Calculated properties

Calculations on Hf2GaSb3 (P-4m2) with DFT-r2SCAN yield a D(EF) with spin-orbit interaction of 0.37 per eV per atom. Calculations on Ag2TaNb5O16 (P1) with DFT-PBEsol yield a frequency of the lowest Γ-point optical mode (negative values denote imaginary frequencies) of 56.64 cm^-1, an average high-frequency dielectric constant of 6.635 and a long-wavelength refractive index n∞ averaged over polarisation directions of 2.576. With r2SCAN+D3(BJ)-ATM, we obtain for LuGe₂TaO₈ (I-4) an electron effective mass of 1.72 mₑ. With vdW-DF-cx, we obtain for Ga5PSb4 (I-4) a volume of 27.4 Å3/atom. With DFT-HSE06, we obtain for LaNpCl₆ (P-6) a computed energy gap of 3.89 eV. With r2SCAN+rVV10, we obtain for glassy Ge₃₀Si₂₈Se₄₂ (at.%) (remark: a learned potential made the glass) a density ρ of 4.06 g/cc. With DFT-r2SCAN, we obtain for La₃Rh₂In₃Ge (P-62m) a ρ × λ (worst axis) of 30.6 ×10⁻¹⁶ Ω m². Calculations on thortveitite-type Sc2Ge2O7 (C2/m) with r2SCAN+D3(BJ)-ATM yield an average high-frequency dielectric constant of 3.577 and a long-wavelength refractive index n∞ averaged over polarisation directions of 1.891. Experimentally, Sc2Ge2O7 (C2/m) has a refractive index of 1.847. With DFT-r2SCAN, we obtain for BaBeNpN3 (P-1) an effective valence band density of states (300 K) of 4.5e+20 cm^-3, a splitting between the top valence band and the next same-spin band of 0.00 eV and a magnitude of the VBM offset between spin channels of 1.01 eV. With r2SCAN+rVV10, we obtain for SrYAuSe₃ (Cmcm) a Bader volume averaged over Sr sites of 19.2 Å3, a Bader volume averaged over Y sites of 14.9 Å3, a Bader volume averaged over Au sites of 23.4 Å3 and a Bader volume averaged over Se sites of 30.8 Å3. Calculations on TlCu₄S₃ (P4/mmm) with DFT-r2SCAN yield a centre of gravity of the occupied S 3p states with respect to the Fermi energy of -4.16 eV. With DFT-r2SCAN, we obtain for ZrTiMoPd (F-43m) a Zr 4d PDOS at EF (states/eV/Zr atom) of 0.33, a Ti 3d PDOS at EF (states/eV/Ti atom) of 0.52, a Mo 4d PDOS at EF (states/eV/Mo atom) of 0.29 and a Pd 4d PDOS at EF (states/eV/Pd atom) of 0.28. Calculations on a random alloy of La₂NiPt₀.₇₅Mn₀.₂₅O₆ (P2₁/c) with DFT-HSE06 yield a computed energy gap of 2.91 eV. Calculations on Ta₅Nb₅Ru₂ (P2/m) (1/1 superlattice) with DFT-r2SCAN yield a density ρ of 12.68 g/cc, an average nearest-neighbor distance of 2.784 Å, an a-axis lattice constant of 6.492 Å, a lattice constant b of 3.248 Å, a c-axis lattice parameter of 10.26 Å and a β (conventional cell) of 107.9 degrees. With DFT-r2SCAN, we obtain for Bi₂Zr₉N₆ (P-31m) an E_f of -1.33 eV atom⁻¹. Calculations on NiAs-type cobalt arsenide with DFT-HSE06 yield a computed energy gap of 0.00 eV. Experiment gives CoAs (Pnma) a band gap of 0 eV (metallic, no gap). Calculations on CoRhZn₂ (I4/mmm) (double counting: fixed, bands: r2scan, kelvin: 600) with r2SCAN+DMFT at 600 K with a fixed double counting, paramagnetic yield an energy gap from paramagnetic DMFT of 0.0 eV, a largest long-lived local moment of the paramagnet along a single axis from dynamical mean-field theory of 1.00 μ_B and a largest instantaneous local magnetic moment along one axis from DMFT of 1.53 μ_B. Calculations on WRu₅Si₄ (P4/mmm) with DFT-r2SCAN yield a shear modulus of 126 GPa, a Young modulus of 331 GPa, a transverse contraction ratio of 0.31, a density ρ of 10.4 g/cc, a bulk modulus B of 293 GPa and a universal anisotropy index (5G_V/GR + KV/KR − 6) of 0.57. Calculations on lithium at an interstitial site (Liᵢ) in CsMgH₃ (R-3m) (chemical potential limit: equilibrium with host decomposition phases) with r2SCAN with HSE06 band edges (remark: further charges may be stable) yield a midgap formation energy of 0.13 eV. With r2SCAN with HSE06 band edges, we obtain for aluminum on the zirconium site (Al_{Zr}) in PZT 50/50 (P4mm) (in the growth limit that most favours this defect) a formation energy in the +1 charge state with the Fermi level at the valence band maximum of 1.60 eV, a formation energy in the 0 charge state with the Fermi level at the valence band maximum of 1.71 eV and a formation energy in the -1 charge state with the Fermi level at the valence band maximum of 2.02 eV. With DFT-r2SCAN, we obtain for the complex formed by a substitutional boron atom and a substitutional nitrogen atom (B_{Ge}–N_{Ge}) in germanium a binding energy of the complex (positive = bound) for (B_{Ge}–N_{Ge})[0] formed from B_{Ge}[−1] + N_{Ge}[+1] of 0.10 eV and a binding energy of the complex (positive = bound) for (B_{Ge}–N_{Ge})[−1] formed from B_{Ge}[−1] + N_{Ge}[0] of -0.18 eV. With r2SCAN shifted to the HSE06 gap, we obtain for Ba₂GdCu₅S₆ (C2/m) an index of refraction at 589 nm along a principal axis tilted 15° from a of 2.79, a refractive index along the b axis at 589 nm of 2.90 and a principal refractive index at 589 nm (axis inclined 17° to c) of 2.90. Calculations on LaNiRhGaP (P4/nmm) with DFT-r2SCAN yield an electron occupation of the 3p subshell per phosphorus atom of 3.8 and a centre of gravity of the occupied P 3p states with respect to the Fermi energy of -4.20 eV. Calculations on orthorhombic lanthanum scandate with DFT-r2SCAN yield an E_hull of 0.0 meV/atom, a cohesive energy Ec of 7.13 eV atom⁻¹ and a density ρ of 5.78 g/cc. Measurements on it find a density of 5.786 g/cm³ (perovskite, from unit-cell volume).